DFT results

| compound | symmetry | system | method | remark | result | observed |
|---|---|---|---|---|---|---|
| tetragonal holmium digermanate | - | - | DFT-r2SCAN | - | Ho 5d PDOS per atom integrated over occupied states 1.1; holmium 5d band centre (filled states only, valence band top at zero) -2.35 eV; Ge 4s PDOS per atom integrated over occupied states 0.5; germanium 4s band centre (filled states only, valence band top at zero) -6.56 eV; Ge 4p PDOS per atom integrated over occupied states 1.0; germanium 4p band centre (filled states only, valence band top at zero) -3.49 eV | - |
| hexagonal Ni<sub>7</sub>Pd | P-6m2, no. 187 | - | DFT-r2SCAN | - | average volume of nickel atoms by Bader partitioning 10.8 Å³; average volume of palladium atoms by Bader partitioning 14.2 Å³ | - |
| rhombohedral ScMgZn<sub>17</sub> | R3m, no. 160 | - | DFT-r2SCAN | - | plasma frequency ω<sub>p</sub> 4.23 eV; Fermi velocity v<sub>F</sub> (rms) 6.71 ×10⁵ m/s; electrical resistivity times electron MFP 19.4 ×10⁻¹⁶ Ω m²; ω<sub>p</sub>,min 4.23 eV; largest principal value of ω<sub>p</sub> 4.24 eV; product of resistivity and electron mean free path along the most favourable axis 19.4 ×10⁻¹⁶ Ω m² | - |
| monoclinic Na<sub>2</sub>PdH<sub>2</sub>F<sub>8</sub> | C2/m, no. 12 | - | DFT-HSE06 | - | calculated E<sub>g</sub> (direct) 4.35 eV; calculated E<sub>g</sub> (with SOC) 4.32 eV | - |
| monoclinic CrTiO<sub>4</sub> | P2/c, no. 13 | - | r²SCAN+U | - | elastic stiffness constant C<sub>46</sub> 0.1 GPa | - |
| η-AuSn<sub>4</sub> | Ccce, no. 68 | uniaxial strain ∥ [001]: +0.8% | DFT-r2SCAN | - | volume per atom 26 Å³/atom | unstrained AuSn4 (Aea2): volume 24.84 Å³/atom (diffraction) |
| aluminum(III) oxide | - | Mg hopping between interstitial positions, θ-phase, charge state +2 | DFT-HSE06 | this method missed its lab check | migration energy barrier in the [0 1 0] direction 0.47 eV | - |
| trigonal ordered Ba<sub>0.5</sub>Ca<sub>0.5</sub>ZnAl | P-3m1, no. 164 | - | PET-OMAD-S (machine-learned potential) | - | lowest q = 0 optical phonon frequency ν<sub>opt</sub> (minus sign if imaginary) 67.28 cm-1 | - |
| CePd2GeSi | I4mm, tetragonal | - | DFT-r2SCAN | - | plasma frequency ω<sub>p</sub> 3.65 eV; Fermi velocity v<sub>F</sub> (rms) 4.06 ×10⁵ m/s; electrical resistivity times electron MFP 16.5 ×10⁻¹⁶ Ω m²; ω<sub>p</sub>,min 3.27 eV; largest principal value of ω<sub>p</sub> 4.32 eV; product of resistivity and electron mean free path along the most favourable axis 12.3 ×10⁻¹⁶ Ω m² | - |
| CaMo6Se8 | R-3 | P substituting for Se (next to 1 Ca and 3 Mo), 1 in 16 | PET-MAD-S 1.6 (machine-learned potential) | - | substitution energy 1.0 eV | - |
| trigonal ordered Mg<sub>0.125</sub>Zn<sub>0.875</sub>O | P3m1, no. 156 | Li-on-Zn substitution (Li<sub>Zn</sub>), 1b position, fractional coordinates 1/3, 2/3, 0.5 | r²SCAN with HSE06 band edges | further charges may be stable | unpaired-spin count for q = 0 1; unpaired-spin count for q = -1 0.00 | - |
| Sr6Sb2AsP | P21/c | - | r²SCAN+rVV10 | - | average volume of strontium atoms by Bader partitioning 23.2 Å³; average volume of antimony atoms by Bader partitioning 67.2 Å³; average volume of arsenic atoms by Bader partitioning 48.6 Å³; average volume of phosphorus atoms by Bader partitioning 45.3 Å³ | - |